{"compound": "LiAgIrF₆", "space_group": "C2/c", "method": "r2SCAN meta-GGA", "total magnetic moment per atom [Bohr magnetons per atom]": 0.1}
{"compound": "CsErS2", "space_group": "R-3m", "system": "-2.4% biaxial strain in the (0001) plane", "method": "DFT (PBEsol)", "total magnetic moment per atom [Bohr magnetons per atom]": 0.8}
{"compound": "Zr₃BSe₂", "space_group": "P6₃/mmc", "method": "r2SCAN meta-GGA", "total magnetic moment per atom [Bohr magnetons per atom]": 0.0}
{"compound": "Ni₃Cu", "space_group": "Pm3̄m", "method": "r2SCAN meta-GGA", "total magnetic moment per atom [Bohr magnetons per atom]": 0.4}
{"compound": "Mn2CoSn", "space_group": "Imm2", "method": "r2SCAN meta-GGA", "total magnetic moment per atom [Bohr magnetons per atom]": 0.0, "lab value": "Mn2CoSn (F-43m): saturation moment per atom 0.745 μB (polycrystal, 5 K, SQUID)"}
{"compound": "Rb2LaNb2O7", "space_group": "Cmcm", "method": "r2SCAN meta-GGA", "total magnetic moment per atom [Bohr magnetons per atom]": 0.0}
{"compound": "Fe₃ZnB₂", "space_group": "C2/m", "method": "r2SCAN meta-GGA", "total magnetic moment per atom [Bohr magnetons per atom]": 0.0}
{"compound": "HgPuO₄", "space_group": "P2₁/c", "method": "r2SCAN+U", "total magnetic moment per atom [Bohr magnetons per atom]": 0.3}